Calculated properties

At the DFT (r2SCAN) level, C4 Y8 Zn1 (C2/m, no. 12) shows a formation energy of -0.32 eV per atom.

At the DFT (r2SCAN) level, BaPt3Cu2 (P6/mmm) shows a formation energy of -0.56 eV per atom.

At the DFT (r2SCAN) level, Ag1 Cu3 O12 Ta4 (Im-3, no. 204) shows a formation energy of -2.22 eV per atom.

According to DFT (r2SCAN), Ru1 Zn1 Zr2 (P4/mmm, no. 123) has a formation energy of -0.49 eV per atom.

At the DFT (r2SCAN) level, Ba1 N6 Re2 W1 (Amm2, no. 38) shows a formation energy of -0.44 eV per atom.

At the PET-MAD-S 1.6 (machine-learned potential) level, Nb3 Ru1 V8 (R3m, no. 160) shows a formation energy of -0.01 eV per atom.

According to MACE-MPA-0 (machine-learned potential), Ag1 Bi1 In2 Ni1 Sb1 (C2, no. 5) has a formation energy of 0.06 eV per atom.

At the rVV10 level, Hf1 S1 Se7 Ti3 (Cm, no. 8) shows a formation energy of -1.17 eV per atom.

At the r2SCAN+rVV10 level, ThPu2Se3 (C2/m) shows a formation energy of -1.85 eV per atom.

At the MACE-MPA-0 (machine-learned potential) level, Al1 Ga5 N5 P1 (Cm, no. 8) shows a formation energy of -0.51 eV per atom.

At the MACE-MPA-0 (a learned potential that was trained on PBE), at its own relaxed structure and not DFT's level, D019 yttrium trialuminide (P63/mmc, no. 194) shows a formation energy of -0.44 eV per atom. Experimentally, YAl3 (P63/mmc) has a formation enthalpy of -186 kJ/mol (at 298 K, by high-temperature Calvet calorimetry).

According to DFT (LDA), H6 Na2 Pd1 (Fm-3m, no. 225) has a formation energy of -0.34 eV per atom.

According to DFT (r2SCAN), B1 Nb10 Si6 (P-31m, no. 162) has a formation energy of -0.75 eV per atom.

At the r2SCAN+U level, Fe1 Mn1 O5 Y1 (Pbam, no. 55) shows a formation energy of -2.55 eV per atom.

At the DFT (r2SCAN) level, B2 Ba1 Ir2 (I4/mmm, no. 139) shows a formation energy of -0.60 eV per atom.

At the r2SCAN+U level, Gd1 O8 V2 Y1 (I-4m2, no. 119) shows a formation energy of -3.20 eV per atom.

At the MACE-MPA-0 (machine-learned potential) level, rhombohedral perovskite lanthanum gallium oxide shows a formation energy of -2.84 eV per atom.

According to BEEF-vdW, C1 Ge2 Pb1 Si2 (Imm2, no. 44) has a formation energy of 0.43 eV per atom.

According to DFT (PBEsol), Zr2GeSiO8 (I-4) has a formation energy of -2.95 eV per atom.

At the DFT (PBEsol) level, Sn1 U1 (P4/mmm, no. 123) shows a formation energy of 0.12 eV per atom.

At the TM level, As1 Cs5 K1 Sb1 (P-6m2, no. 187) (1/1 superlattice) (remark: doubtful: it includes the strain energy of another functional's geometry) shows a formation energy of -0.35 eV per atom.

At the DFT (r2SCAN) level, Al2 Ga1 Zn1 (P4/mmm, no. 123) shows a formation energy of 0.07 eV per atom.

According to MACE-MPA-0 (a learned potential that was trained on PBE), at its own relaxed structure and not DFT's, uranium trialuminide (UAl3) (Pm-3m, no. 221) has a formation energy of -0.12 eV per atom. When it is measured, the formation enthalpy is -105.5 kJ/mol (cubic, 298 K).

According to RPA@PBEsol, Al2 Mn1 Si1 (I4/mmm, no. 139) (remark: doubtful: it includes the strain energy of another functional's geometry) has a formation energy of -0.08 eV per atom.